DFT results

compound & symmetry & experimental value & functional & remark & result \\
\hline
ZnBeSe$_{2}$ (zinc beryllium selenide) & Pna2$_{1}$ & - & HSE06 & - & theoretical E$_{g}$ (direct) 3.64 eV; theoretical band-gap energy (incl. SOC) 3.50 eV; theoretical lowest direct bandgap including spin-orbit interaction 3.50 eV \\
Rb$_{2}$LaDySe$_{4}$ (rubidium lanthanum dysprosium selenide) & P2/m & - & HSE06 & 4f levels left out & theoretical E$_{g}$ (direct) 2.82 eV \\
LiPuZrS$_{4}$ (lithium plutonium zirconium sulfide) & Imma & - & HSE06 & - & theoretical E$_{g}$ (direct) 1.15 eV \\
GaTa4Te4S4 & F-43m & - & HSE06 & - & theoretical E$_{g}$ (direct) 0.65 eV \\
CsHgPuS$_{3}$ (cesium mercury plutonium sulfide) & Cmcm & - & r²SCAN+rVV10 & - & theoretical E$_{g}$ (direct) 0.76 eV; theoretical band-gap energy (incl. SOC) 0.61 eV \\
CsSn$_{2}$Br$_{5}$ (cesium tin bromide) & I4/mcm & optical gap 3.3 eV (powder, diffuse reflectance), band gap 3.3 eV (powder, diffuse reflectance) & HSE06 & - & theoretical E$_{g}$ (direct) 3.30 eV; theoretical band-gap energy (incl. SOC) 3.02 eV; theoretical lowest direct bandgap including spin-orbit interaction 3.19 eV \\
CsOH & Pnma & - & HSE06 & - & theoretical E$_{g}$ (direct) 5.43 eV; theoretical band-gap energy (incl. SOC) 5.42 eV \\
C$_{8}$H$_{8}$Cl$_{2}$O$_{4}$S & P$\bar{1}$ & - & HSE06 & - & theoretical E$_{g}$ (direct) 4.36 eV; theoretical band-gap energy (incl. SOC) 4.33 eV \\